Computed values

Fe9BeAl17 in I4mm, No. 107 by r²SCAN => bulk modulus B 125 GPa
ScCuIn5 in P4/mmm, No. 123 by r²SCAN => ε_2^inter(0.5 eV) 74, ε_2^inter(0.75 eV) 68, ε_2^inter(1 eV) 38, ε_2^inter(1.25 eV) 38, ε_2^inter(1.5 eV) 34, ε_2^inter(2 eV) 28
LaScIn in P4/nmm, No. 129 by r²SCAN => average volume per atom 30.1 Å^3/atom
Ba2ScSnTe5 in Cmc21, No. 36 by r²SCAN+rVV10 => average Bader charge of Ba 1.40 e, average Bader charge of Sc 1.71 e, average Bader charge of Sn 0.67 e, average Bader charge of Te -1.04 e
Ba3Fe2IrO9 in P-3m1, No. 164 by r²SCAN+U => stiffness matrix element C11 258 GPa, stiffness matrix element C12 95.4 GPa, stiffness matrix element C13 74.5 GPa, stiffness matrix element C33 267 GPa, stiffness matrix element C44 56.8 GPa, stiffness matrix element C14 25.4 GPa
Rh3Ir in Pm-3m, -1.5% uniaxial strain along [001] by PET-OMat-S (machine-learned potential) => frequency of the lowest Γ-point optical mode (negative values denote imaginary frequencies) 144.5 cm-1
Ba3YFe2O9 in P3m1, No. 156 by r²SCAN+U => electron effective mass 8.00 mₑ
AcCu2Si2 in I4/mmm by r²SCAN => bulk modulus B 105 GPa
Rb3HgZn2F9 in P-3m1, No. 164 by r²SCAN => electric field gradient V_zz at Zn 0.32 ×10²¹ V/m², EFG asymmetry parameter η at the Zn site 0.00, magnitude of C_Q(Zn) 0.945 MHz, Zn NQR frequency ν_NQR (highest line) 0.284 MHz
BiMoO4F in C2/m, No. 12 by r²SCAN => electric field gradient V_zz at Bi -13.4 ×10²¹ V/m², EFG asymmetry parameter η at the Bi site 0.02, magnitude of C_Q(Bi) 137 MHz, Bi NQR frequency ν_NQR (highest line) 22.9 MHz, electric field gradient V_zz at Mo -3.40 ×10²¹ V/m², EFG asymmetry parameter η at the Mo site 0.97
Rb2Ta3MoO12 in R-3m, No. 166 by r²SCAN => total spin magnetic moment with spin-orbit coupling 1.00 μB per formula unit
InAl4P5 in I-4, No. 82 by LDA => frequency of the lowest Γ-point optical mode (negative values denote imaginary frequencies) 110.9 cm-1
NiPd2Cd in P4/mmm, double counting: fixed, bands: r2scan, kelvin: 600 by r²SCAN+DMFT at 600 K with a fixed double counting, paramagnetic => DMFT spectral gap in the paramagnetic state 0.0 eV, largest PM-state long-lived site magnetic moment along one axis calculated with DMFT 0.61 μB, largest instantaneous local magnetic moment along one axis from DMFT 1.00 μB
interfacial hydrogen interstitial in the CoSi2(001)/Si0.5Ge0.5(001) contact, 1.62·10¹⁴ at./cm² by r²SCAN (remark: a nearly equal site gives another shift; an idealized interface; this method failed its lab check) => electron barrier change due to interface doping, Φ_Bn(doped) − Φ_Bn(clean) 0.11 eV
Cs2RbWF6 in Fm-3m by r²SCAN+U => Weiss temperature θ_W -1.3 K
Pb5ZrTi4O15 in Cmm2 by r²SCAN => electric field gradient V_zz at Zr 3.24 ×10²¹ V/m², EFG asymmetry parameter η at the Zr site 0.63, magnitude of C_Q(Zr) 13.8 MHz, Zr NQR frequency ν_NQR (highest line) 3.88 MHz
Ga3AlO6 in R-3, Ho on Ga's site, site 6c at 0 0 0.18 by r²SCAN with HSE06 band edges => zero-phonon line for electron capture in charge state +1 4.38 eV, Franck–Condon relaxation energy on electron trapping by the +1 charge state 1.40 eV, mean phonon energy of the q → q − 1 electron-capture transition with q = +1 59 meV, lower limit on the Huang–Rhys factor for electron capture by a center of charge +1 23.9, classical NMP barrier (e⁻ capture, initial charge state +1) 1.58 eV, photoluminescence peak energy for radiative recombination of a conduction-band electron with the defect in charge state +1 2.98 eV
AgNbO3 (silver niobate) in C2/m, No. 12 by LAK => lowest photon energy hν with α ≥ 10 μm⁻¹ 3.219 eV, reflectance at 589 nm 17.85 %, refractive index at 589 nm 2.463, k (589 nm) 0.000, refractive index at 193 nm 2.059, k (193 nm) 1.138
MgZnSn2Sb4 in I-4, 3 + 3 superlattice by GW (G₀W₀@r²SCAN) => calculated band gap E_g 0.72 eV
InSeI (indium selenoiodide) in P3m1, No. 156 by LDA => average volume per atom 28.9 Å^3/atom; vs experiment: InSeI (I41/a): volume 36.45 Å³/atom (diffraction)
HgGaSbTe in R3m, No. 160, (11-20)-oriented surface, 6.6-Å-thick slab by HSE (remark: doubtful: it includes the strain energy of another functional's geometry) => surface energy 0.30 J/m2
Re23OsAl24Si24 in Amm2, No. 38, compare: mixture by RPBE against the same mixture relaxed again => E_RPBE(compound) − E_RPBE(competing-phase mixture) 50 meV per atom
P6/mmm MgB2(10-10)/P-1 Mg2V2O7(001) interface by r²SCAN+rVV10 (remark: this method failed a lab check: work of separation) => ideal work of separation 1.98 J/m2
CaRuO4 in I41/amd, No. 141 by r²SCAN => formation energy -1.76 eV per atom